First-principles data

Ca2PdCu3P4 in P-4m2, no. 115 by r²SCAN -> main component Vzz of the EFG tensor at Ca 0.32 ×10²¹ V/m², ηQ(Ca) 0.84, Ca quadrupolar coupling magnitude 0.314 MHz, highest ν_NQR(Ca) 0.062 MHz
RbLi2YBr6 in R3 by r2SCAN+rVV10 -> main component Vzz of the EFG tensor at Rb 3.12 ×10²¹ V/m², ηQ(Rb) 0.00, Rb quadrupolar coupling magnitude 10.1 MHz, highest ν_NQR(Rb) 5.03 MHz, main component Vzz of the EFG tensor at Y 0.34 ×10²¹ V/m², ηQ(Y) 0.00
Ag2MgP2S6 in C2/c, no. 15 by r²SCAN -> main component Vzz of the EFG tensor at P -0.57 ×10²¹ V/m², ηQ(P) 0.40
SiP2Se6 in R3, no. 146 by r2SCAN+rVV10 -> main component Vzz of the EFG tensor at Si -0.19 ×10²¹ V/m², ηQ(Si) 0.00
Rb3CeSm3S8 in R-3m by r2SCAN+rVV10 -> main component Vzz of the EFG tensor at Rb -5.53 ×10²¹ V/m², ηQ(Rb) 0.37, Rb quadrupolar coupling magnitude 17.8 MHz, highest ν_NQR(Rb) 9.12 MHz, main component Vzz of the EFG tensor at Ce 7.40 ×10²¹ V/m², ηQ(Ce) 0.00
ScZnGaSi in Pmmm by r²SCAN -> main component Vzz of the EFG tensor at Sc -0.19 ×10²¹ V/m², ηQ(Sc) 0.95, Sc quadrupolar coupling magnitude 1.00 MHz, highest ν_NQR(Sc) 0.194 MHz, main component Vzz of the EFG tensor at Zn 2.44 ×10²¹ V/m², ηQ(Zn) 0.48
SrMgZn2 in P63/mmc by r²SCAN -> main component Vzz of the EFG tensor at Sr -4.72 ×10²¹ V/m², ηQ(Sr) 0.00, Sr quadrupolar coupling magnitude 34.8 MHz, highest ν_NQR(Sr) 5.80 MHz, main component Vzz of the EFG tensor at Mg 2.05 ×10²¹ V/m², ηQ(Mg) 0.00
Au5Ge2 in C2/c by r²SCAN -> main component Vzz of the EFG tensor at Ge 5.23 ×10²¹ V/m², ηQ(Ge) 0.20, Ge quadrupolar coupling magnitude 24.8 MHz, highest ν_NQR(Ge) 4.12 MHz
Ni2ZnGe in P4/mmm, no. 123 by r²SCAN -> main component Vzz of the EFG tensor at Ni -3.49 ×10²¹ V/m², ηQ(Ni) 0.13, Ni quadrupolar coupling magnitude 13.7 MHz, highest ν_NQR(Ni) 6.85 MHz, main component Vzz of the EFG tensor at Zn -2.88 ×10²¹ V/m², ηQ(Zn) 0.00
Ca2Ag3Zn4 in Fmmm, no. 69 by r²SCAN -> main component Vzz of the EFG tensor at Ca 0.72 ×10²¹ V/m², ηQ(Ca) 0.16, Ca quadrupolar coupling magnitude 0.709 MHz, highest ν_NQR(Ca) 0.152 MHz, main component Vzz of the EFG tensor at Zn -3.08 ×10²¹ V/m², ηQ(Zn) 0.73
Ti4Ta2Ge3C3 in C2/c, no. 15 by r²SCAN -> main component Vzz of the EFG tensor at Ta 5.61 ×10²¹ V/m², ηQ(Ta) 0.31, Ta quadrupolar coupling magnitude 430 MHz, highest ν_NQR(Ta) 91.2 MHz
Sc2Ni3Ge in P63/mmc, no. 194 by r²SCAN -> main component Vzz of the EFG tensor at Sc -0.60 ×10²¹ V/m², ηQ(Sc) 0.00, Sc quadrupolar coupling magnitude 3.17 MHz, highest ν_NQR(Sc) 0.678 MHz, main component Vzz of the EFG tensor at Ni -1.65 ×10²¹ V/m², ηQ(Ni) 0.81
strontianite (SrCO3) by r²SCAN -> main component Vzz of the EFG tensor at Sr 1.10 ×10²¹ V/m², ηQ(Sr) 0.07, Sr quadrupolar coupling magnitude 8.11 MHz, highest ν_NQR(Sr) 1.35 MHz, main component Vzz of the EFG tensor at C 3.12 ×10²¹ V/m², ηQ(C) 0.03; vs measured: field gradient asymmetry 0.16 (for Sr, by nuclear magnetic resonance, on a powder), quadrupole coupling 8.4 MHz (for Sr, for ⁸⁷Sr, by nuclear magnetic resonance, on a powder)
FeGe2 in I4/mcm, no. 140 by r²SCAN -> main component Vzz of the EFG tensor at Fe -0.81 ×10²¹ V/m², ηQ(Fe) 0.00, main component Vzz of the EFG tensor at Ge -7.81 ×10²¹ V/m², ηQ(Ge) 0.84, Ge quadrupolar coupling magnitude 37.0 MHz, highest ν_NQR(Ge) 5.80 MHz
LaTiSe3 in Pnma, no. 62 by r²SCAN -> main component Vzz of the EFG tensor at La -2.73 ×10²¹ V/m², ηQ(La) 0.65, La quadrupolar coupling magnitude 13.6 MHz, highest ν_NQR(La) 2.78 MHz, main component Vzz of the EFG tensor at Ti 4.35 ×10²¹ V/m², ηQ(Ti) 0.05
Ti7Co3 in P63mc, no. 186 by r²SCAN -> main component Vzz of the EFG tensor at Co 9.05 ×10²¹ V/m², ηQ(Co) 0.32, Co quadrupolar coupling magnitude 91.9 MHz, highest ν_NQR(Co) 19.5 MHz
Re3S4Cl in P21/c, no. 14 by r²SCAN -> main component Vzz of the EFG tensor at Cl 17.8 ×10²¹ V/m², ηQ(Cl) 0.63, Cl quadrupolar coupling magnitude 35.1 MHz, highest ν_NQR(Cl) 18.7 MHz
MgTi3Pt4 in Pmma, no. 51 by r²SCAN -> main component Vzz of the EFG tensor at Mg -0.50 ×10²¹ V/m², ηQ(Mg) 0.58, Mg quadrupolar coupling magnitude 2.41 MHz, highest ν_NQR(Mg) 0.684 MHz
TlAg2AlSe4 in I-4 by r2SCAN+rVV10 -> main component Vzz of the EFG tensor at Tl -2.64 ×10²¹ V/m², ηQ(Tl) 0.00, main component Vzz of the EFG tensor at Al 0.24 ×10²¹ V/m², ηQ(Al) 0.00, Al quadrupolar coupling magnitude 0.862 MHz, highest ν_NQR(Al) 0.259 MHz
TiCuSn2 in P4/nmm by r²SCAN -> main component Vzz of the EFG tensor at Ti -1.44 ×10²¹ V/m², ηQ(Ti) 0.00, Ti quadrupolar coupling magnitude 8.58 MHz, highest ν_NQR(Ti) 1.84 MHz, main component Vzz of the EFG tensor at Cu 0.01 ×10²¹ V/m²
C15H10N2OS in P-1, no. 2 by r2SCAN+rVV10 -> main component Vzz of the EFG tensor at O 17.2 ×10²¹ V/m², ηQ(O) 0.66, O quadrupolar coupling magnitude 10.6 MHz, highest ν_NQR(O) 2.98 MHz, main component Vzz of the EFG tensor at S 16.5 ×10²¹ V/m², ηQ(S) 0.64
Tl2U2ZrSe6 in C2/m, no. 12 by r2SCAN+rVV10 -> main component Vzz of the EFG tensor at Tl -5.50 ×10²¹ V/m², ηQ(Tl) 0.08, main component Vzz of the EFG tensor at Zr -1.30 ×10²¹ V/m², ηQ(Zr) 0.37, Zr quadrupolar coupling magnitude 5.52 MHz, highest ν_NQR(Zr) 1.61 MHz
TiCuGa in P-6m2, no. 187 by r²SCAN -> main component Vzz of the EFG tensor at Ti -6.01 ×10²¹ V/m², ηQ(Ti) 0.06, Ti quadrupolar coupling magnitude 35.9 MHz, highest ν_NQR(Ti) 7.69 MHz, main component Vzz of the EFG tensor at Cu 2.36 ×10²¹ V/m², ηQ(Cu) 0.02
Sn2AsSe in R-3m, no. 166 by r2SCAN+rVV10 -> main component Vzz of the EFG tensor at Sn 1.55 ×10²¹ V/m², ηQ(Sn) 0.00, main component Vzz of the EFG tensor at As 1.00 ×10²¹ V/m², ηQ(As) 0.00, As quadrupolar coupling magnitude 7.54 MHz, highest ν_NQR(As) 3.77 MHz